{"compound": "cubic Sr3Pd20Ge6", "space_group": "Fm-3m, #225", "method": "DFT (r2SCAN)", "electric field gradient Vzz at Ge [×10²¹ V/m²]": 4.34, "asymmetry parameter of the electric field gradient at Ge": 0.00, "Ge quadrupolar coupling magnitude [MHz]": 20.6, "Ge NQR frequency ν_NQR (highest line) [MHz]": 3.43}
{"compound": "rhombohedral Se", "space_group": "R-3, #148", "system": "under 4 GPa pressure", "method": "PET-MAD-S 1.6+D3(BJ) (machine-learned potential)", "lowest zone-center optical phonon frequency (negative if imaginary) [1/cm]": 86.45}
{"compound": "ScAu", "space_group": "Pm-3m", "method": "r2SCAN0", "E_f [eV atom⁻¹]": -0.9, "experimental value": "formation enthalpy -152 kJ/mol"}
{"compound": "hexagonal TaCo6Ge6", "space_group": "P6/mmm, #191", "system": "(10-11) surface, slab thickness = 7.5 Å", "method": "hybrid DFT (HSE06)", "calculated band-gap energy [eV]": 0.0}
{"compound": "CuMoO4", "space_group": "Cmcm", "method": "DFT (r2SCAN)", "calculated minimum direct band gap [eV]": 1.11}
{"compound": "monoclinic TaMoVCrC2", "space_group": "Pm, #6", "system": "superlattice, 2/2 stacking", "method": "hybrid DFT (HSE06)", "remark": "doubtful: differences from other cells or methods may come from unequal k-meshes, smearings or other settings", "DOS near EF (about ±0.4 eV) [states/eV per atom]": 0.429}
{"compound": "tetragonal Cs3Ta2OCl10", "space_group": "I4/mmm, #139", "method": "r2SCAN+rVV10", "valence band edge splitting ΔEv between spin channels [eV]": 3.18, "opposite-spin conduction band edge above the CBM [eV]": 0.21}
{"compound": "Ni2AuAg3", "space_group": "P4/mmm", "method": "hybrid DFT (HSE06)", "remark": "doubtful", "V/N [Å^3/atom]": 16}
{"compound": "monoclinic SrNi2(PO4)2·2H2O", "space_group": "C2/m, #12", "method": "r2SCAN+U", "AFM–PM transition temperature TN [K]": 9.5, "TMF [K]": 19, "TCW [K]": 8.9, "magnon energy bandwidth [meV]": 8.6, "maximum magnon propagation speed [km s⁻¹]": 1.1, "slowest spin-wave velocity vsw [km s⁻¹]": 0.34}
{"compound": "RuGe", "space_group": "Pnma", "method": "DFT (r2SCAN)", "intensity reflection coefficient at 450 nm [%]": 49, "intensity reflection coefficient at 550 nm [%]": 48, "intensity reflection coefficient at 633 nm [%]": 48, "intensity reflection coefficient at 650 nm [%]": 49}
{"compound": "orthorhombic Ho5PdSb2", "space_group": "Pnma, #62", "method": "r2SCAN+rVV10", "number of 5d electrons per holmium atom in filled states": 2.1, "occupied Ho 5d band center relative to the Fermi level [eV]": -2.12, "number of 4d electrons per palladium atom in filled states": 9.1, "occupied Pd 4d band center relative to the Fermi level [eV]": -3.91, "number of 5s electrons per antimony atom in filled states": 1.5, "occupied Sb 5s band center relative to the Fermi level [eV]": -10.01}
{"compound": "orthorhombic Mg2AsN3", "space_group": "Cmc2_1, #36", "system": "magnesium-site terbium", "method": "hybrid DFT (HSE06)", "remark": "4f levels left out", "(1+/1-) transition level above the valence band [eV]": 3.61, "(1+/1-) transition level below the conduction band [eV]": 0.49}
{"compound": "rhombohedral YScS2", "space_group": "R-3m, #166", "method": "DFT (r2SCAN)", "Y 4d PDOS at EF (states/eV/Y atom)": 0.67, "Sc 3d PDOS at EF (states/eV/Sc atom)": 0.98, "S 3p PDOS at EF (states/eV/S atom)": 0.072}
{"compound": "tetragonal SrCaFe2As2F2", "space_group": "P4mm, #99", "method": "DFT (r2SCAN)", "number of 2p electrons per fluorine atom in filled states": 5.8, "centre of gravity of the occupied F 2p states with respect to the top of the valence band [eV]": -6.81}
{"compound": "RbBaZnF6", "space_group": "Imma", "method": "r2SCAN + spin-orbit coupling", "Zn orbital magnetic moment (spin quantization axis along b) [Bohr magnetons]": 0.010, "orbital moment of Zn for c-axis magnetisation [Bohr magnetons]": 0.011}
{"compound": "C2H4S2", "space_group": "Pna21", "system": "at 4.5 GPa", "method": "HSE06+D3", "V/N [Å^3/atom]": 11}